Compound	Symmetry	Case	Theory	Remark	Result	measured
tetragonal TeO2(100)/monoclinic ScTaO4(010) heterojunction	-	-	r2SCAN+rVV10 with HSE06 band edges	-	valence offset (film less substrate) 1.06 eV; conduction offset (film less substrate) -0.60 eV	-
YNbO4	P2/c	-	r2SCAN	-	rms displacement at 298 K (O, a) 0.076 Å; rms displacement at 298 K (O, b) 0.078 Å; rms displacement at 298 K (O, c) 0.079 Å	-
YRhGa	Pnma	-	r2SCAN	-	volume 18.8 Å³/atom	-
ordered Mg0.5Cd0.5Se	I-42d	-	r2SCAN	-	energy of formation -1.11 eV/atom	-
Pt2SiGe2	Cm	-	PBEsol	-	lowest optical phonon at the zone centre (negative if imaginary) 43.60 cm⁻¹	-
TaCrSi	P-62m	(10-10) surface plane, top layer Ta, then Si	r2SCAN	-	outer atoms move out from slab middle (Ta) -0.20 Å	-
CsRe(H3PO4)(HPO4)2	P-1	-	r2SCAN	-	mean on site force constant (Cs) 22 N/m; mean on site force constant (Re) 574 N/m; mean on site force constant (H) 207 N/m; mean on site force constant (P) 1019 N/m; mean on site force constant (O) 401 N/m	-
CaCu(SeO3)2	C2/c	at 600 K	r2SCAN	-	frequency below which heat is carried (50%) 59 cm-1; frequency below which heat is carried (90%) 210 cm-1	-
Li2Sn2Te3	R-3m	-	r2SCAN+rVV10	-	shear modulus 24 GPa; Young's modulus 59 GPa	-
CmFeC2	Amm2	-	r2SCAN	-	formation energy with spin-orbit coupling -0.150 eV/atom; states at Fermi level with spin-orbit coupling 0.11 per eV per atom	-
YLiSe2	P-3m1	-	PET-OMat-S+D3(BJ) (machine-learned potential)	-	lowest optical phonon at the zone centre (negative if imaginary) 125.2 cm⁻¹; mean lattice thermal conductivity at 300 K 2.968 W/(m K); lattice thermal conductivity across the c axis at 300 K 3.555 W/(m K); lattice thermal conductivity along the c axis at 300 K 1.794 W/(m K); mean lattice thermal conductivity at 300 K with a single isotope of each element 2.997 W/(m K)	-
BiGaO3	R3c	-	PBEsol	-	net moment 0.00 μB/atom	-
SrZr(PO4)2	P-1	holes	r2SCAN + spin-orbit coupling	The holes are so heavy that they may hop rather than move in bands, which the calculation assumes	highest power factor over relaxation time (300 K) 6.4 ×10¹⁰ W/(m K² s); highest power factor over relaxation time (600 K) 12 ×10¹⁰ W/(m K² s); highest power factor over relaxation time (900 K) 14 ×10¹⁰ W/(m K² s)	-
D019 Fe3Ga	-	spins up-up-down	HSE06	-	theoretical band gap 0.00 eV	-
In2Se3	Imm2	-	r2SCAN+rVV10	-	highest phonon frequency 255 cm-1; highest longitudinal phonon frequency at gamma 255 cm-1; mean phonon frequency 133 cm-1; Debye temperature of the mean phonon frequency 255 K; widest phonon gap 41 cm-1; zero point energy 24.7 meV/atom	-
CeAl2CmO6	Imm2	-	r2SCAN+U	-	distance to the next valence band of its spin 2.39 eV; distance to the valence top of the other spin 1.68 eV	-
SrMgAgZn	R3m	-	r2SCAN	-	permittivity at 633 nm (ε1) -9.9; permittivity at 633 nm (ε2) 7.6	-
Ti2NiPt2CuZn2	P-4m2	-	r2SCAN	-	field gradient Vzz (Ti) -0.13 ×10²¹ V/m²; field gradient's asymmetry (Ti) 0.52; quadrupole coupling size (Ti) 0.787 MHz; highest NQR line (Ti) 0.164 MHz; field gradient Vzz (Ni) -0.39 ×10²¹ V/m²; field gradient's asymmetry (Ni) 0.08	-
LiLa4CuO8	Cmmm	-	HSE06	-	highest vibration at Γ, without the longitudinal shift, in HSE06 721 cm⁻¹	La2Li0.5Cu0.5O4 (alloy, I4/mmm): highest zone-centre phonon 710 cm⁻¹ (infrared transmission of powder in KBr)
Mn6Ga2CN	Fm-3m	-	r2SCAN + spin-orbit coupling	-	magnetic anisotropy constant -0.39 MJ/m³; magnetic anisotropy energy -0.050 meV per magnetic atom	-
SrPtO3	P6_322	on the lattice of CaPtO3	G0W0+BSE	-	energy of the lowest bright exciton 3.927 eV; refractive index at 589 nm with excitons 2.224	-
AgCu2NbSe4	P-42m	Cu vacancy (V_Cu)	r2SCAN+rVV10 with HSE06 band edges	-	unpaired electrons (charge 0) 1; unpaired electrons (charge -1) 0.00	-
Sr4Sb2Te	I-42d	-	G0W0 with spin-orbit coupling	-	theoretical band gap 2.21 eV	-
YAl2N3	Cmc2_1	-	HSE06	-	electronic permittivity 4.84; refractive index 2.20; birefringence 0.025; reflectance below the gap 0.141; electronic polarisability 9.98 Å³ per formula unit	-